Simulation summary

Sc₅P₄O [I4, tetragonal] / r2SCAN meta-GGA / volume 18 Å³ per atom
Cu₃V(PO₄)₄ [Pm, monoclinic] / r2SCAN meta-GGA / volume 11 Å³ per atom
PdNiBr6 [R-3] / DFT (PBEsol) (remark: not the ground state; doubtful) / volume 23 Å³ per atom
Ga2B2N2SbAs [Cm] / HSE06 hybrid DFT / volume 14 Å³ per atom
La₆RhP₂S₃ [C2/m, monoclinic] / r2SCAN+rVV10 / volume 26 Å³ per atom
HfAuAl [F-43m, cubic], -0.5% biaxial strain in the (001) plane / DFT-LDA / volume 20 Å³ per atom
Ag₂Au₂SnPbO₄ [C2, monoclinic], +0.5% biaxial strain in the (001) plane / r2SCAN meta-GGA / volume 17 Å³ per atom
Na2AgMnBr5 [Cmc21] / r2SCAN+U+rVV10 / volume 26 Å³ per atom
ScZnIn [F-43m, cubic] / HSE06 hybrid DFT / volume 22 Å³ per atom
BaRh₂Si₉ [C2/c, monoclinic] / HSEsol / volume 17 Å³ per atom
FeAgAl2 [C2/m] / r2SCAN meta-GGA / volume 14 Å³ per atom
Ba₂Mg₀.₅Zn₀.₅TeO₆ [Fm-3m, cubic], random-alloy phase / r2SCAN meta-GGA / volume 14 Å³ per atom
Nb₆MnGa [Pm-3, cubic] / r2SCAN meta-GGA / volume 17 Å³ per atom
Pb7SnS8 [Fm-3m] / r2SCAN0 / volume 26 Å³ per atom
CuRuTa₂ [P4/mmm, tetragonal] / r2SCAN meta-GGA / volume 15 Å³ per atom
GaBr₂I [C2/m, monoclinic], at 4 GPa / DFT-LDA / volume 28 Å³ per atom
AuGaO₂ [R-3m, rhombohedral] / r2SCAN+rVV10 / volume 12 Å³ per atom
Y4CuGa [C2/c] / r2SCAN meta-GGA / volume 27 Å³ per atom
TiIn₃ [I4/mmm, tetragonal] / r2SCAN meta-GGA / volume 21 Å³ per atom
C₆H₁₂Cl₂HgN₄S₃ [P-1, triclinic] / SevenNet-0+D3(BJ) (machine-learned potential) / volume 11 Å³ per atom
BaSrPd2Ge6 [Amm2] / DFT-LDA / volume 20 Å³ per atom
cubic spinel zinc gallate / DFT (PBEsol) / volume 10 Å³ per atom
U₂W [I4/mmm, tetragonal] / PET-MAD-S 1.6 (machine-learned potential) / volume 19 Å³ per atom
B2 ZrIr / rev-vdW-DF2 / volume 18 Å³ per atom [measured: volume = 18.26 Å³/atom (diffraction)]
KSrBi [P4/nmm, tetragonal] / B1WC / volume 45 Å³ per atom
MnP-type iron monophosphide / r2SCAN meta-GGA / volume 11 Å³ per atom [measured: volume = 11.80 Å³/atom (diffraction)]
LiMoOsAl [F-43m, cubic] / WC / volume 14 Å³ per atom
K₂Al(SO₄)F₃ [Pbcn, orthorhombic] / r2SCAN meta-GGA / volume 14 Å³ per atom [measured: volume = 13.97 Å³/atom (diffraction)]
Au₂Cu₃Al₂ [C2/m, monoclinic] / PET-OMAD-S (machine-learned potential) / volume 14 Å³ per atom
YZr2Al6 [P6/mmm] / DFT-LDA / volume 18 Å³ per atom
Ca₃Zn₃BiSb₂H₃ [R3, rhombohedral] / PET-OMat-S (machine-learned potential) / volume 20 Å³ per atom
FeBeSi [Pnma, orthorhombic] / r2SCAN meta-GGA / volume 10 Å³ per atom